When MgRh$_{4}$Zn$_{2}$Si [P4/mmm] is calculated with r2SCAN, the λ$_{ep}$ is 0.13, the proportion of the total e-ph coupling strength λ carried by the three lowest-lying branches is 27 %, the T$_{c}$ is 0.00 K, the superconducting Tc from anisotropic theory is 0.00 K, the electronic specific heat coefficient γ including electron-phonon enhancement is 5.9 mJ/(K² mol of formula units) and the N_↑(E$_{F}$) + N_↓(E$_{F}$) is 0.28 per eV per atom.

Experimentally, SiC (P63mc) has an electronic permittivity of 6.51 (in the basal plane, long-wavelength limit of Cauchy fit to measured indices) and a refractive index of 2.6686 (2H, at 500 nm). Experimentally, SiC (6-layer polytype, P63mc) has a size of the birefringence of 0.043 (at 589 nm, Thibault's sodium-light value). When 2H-SiC is calculated with HSE06, the ε$_{∞}$ is 6.44, the real part of the refractive index is 2.54, the birefringence is 0.061, the sub-bandgap reflectance is 0.189 and the α$_{e}$ is 3.18 Å³ per formula unit.

When Tl$_{5}$AuCl$_{4}$ [I4/m] is calculated with HSE06, the theoretical direct gap E$_{g}$^dir is 0.97 eV, the theoretical band gap including spin-orbit coupling is 0.74 eV and the theoretical smallest direct gap including spin–orbit coupling (SOC) is 0.82 eV.

When ordered Sr$_{0.5}$Ca$_{1.5}$Sn [Pmc2$_{1}$] is calculated with HSE06 with spin–orbit coupling, the intrinsic carrier concentration n$_{i}$ at room temperature is 1.5e+14 cm⁻³, the intrinsic carrier concentration n$_{i}$ at T = 600 K is 1.5e+17 cm⁻³ and the intrinsic carrier concentration n$_{i}$ at T = 900 K is 2.4e+18 cm⁻³.

We ran r2SCAN on FrKF4 [C2/c] and found that its mean Fr Bader volume is 39.9 Å³, its mean K Bader volume is 19.0 Å³ and its mean F Bader volume is 17.1 Å³.

We ran r²SCAN with spin–orbit coupling on electron carriers in CaSnSeS [Pmm2] (remark: The undoped crystal's own electrons and holes change the coefficient by 10 μV/K or more up to 10¹⁸ per cm³ at 300 K, up to 10¹⁹ at 600 K and up to 10¹⁹ at 900 K, and the second set's often at heavier doping and lower temperature too. Those values, of which some even have their sign reversed, hang on the gap, and on giving electrons and holes the same relaxation time. r2SCAN usually makes a gap too narrow. HSE06 gives these bands a gap of 0.13 eV) and found that its Seebeck coefficient (1e+18 cm⁻³ doping, 300 K) is -84 μV/K, its Seebeck coefficient (1e+19 cm⁻³ doping, 300 K) is -94 μV/K and its Seebeck coefficient (1e+20 cm⁻³ doping, 300 K) is -55 μV/K.

When CaMnGe$_{2}$O$_{7}$ [C2] is calculated with r²SCAN+U, the V$_{zz}$(Ca) is -5.83 ×10²¹ V/m², the EFG asymmetry (Ca) is 0.84, the absolute value of the nuclear quadrupole coupling constant of calcium is 5.76 MHz, the position of the highest-frequency peak in the calcium NQR spectrum is 1.14 MHz, the V$_{zz}$(Mn) is -5.77 ×10²¹ V/m² and the EFG asymmetry (Mn) is 0.02.

When P-4m2 Ga2AsP(112) [zincblende (110)] on P-4m2 AlInP2(100) [zincblende (110)], fit 4 is calculated with r²SCAN+rVV10 (remark: not checked against measurements), the valence-band edge of Ga$_{2}$AsP above that of AlInP$_{2}$ is 0.41 eV and the conduction-band edge of Ga$_{2}$AsP above that of AlInP$_{2}$ is 0.00 eV.

We ran HSE06 with spin–orbit coupling on holes in BaSi [Cmcm] and found that its (PF/τ)_max (300 K) is 1.1 ×10¹⁰ W/(m K² s), its (PF/τ)_max (600 K) is 3.1 ×10¹⁰ W/(m K² s) and its (PF/τ)_max (900 K) is 4.0 ×10¹⁰ W/(m K² s).

When Hf6CoAs2 [P-62m] is calculated with r2SCAN, the hafnium 5d density of states at the Fermi energy per eV per hafnium atom is 0.61, the cobalt 3d density of states at the Fermi energy per eV per cobalt atom is 0.60, the arsenic 4s density of states at the Fermi energy per eV per arsenic atom is 0.006 and the arsenic 4p density of states at the Fermi energy per eV per arsenic atom is 0.046.

We ran PBEsol on a Pd substitutional on Mn (next to 6 Al and 6 Mn) in gamma2-Mn$_{5}$Al$_{8}$ [R3m] (1 in every 10 substituted) (remark: doubtful) and found that its substitution energy E$_{sub}$ is -0.39 eV.

When MnInCr$_{4}$S$_{8}$ [F$\bar{4}$3m] is calculated with r2SCAN, the bulk modulus B is 83 GPa.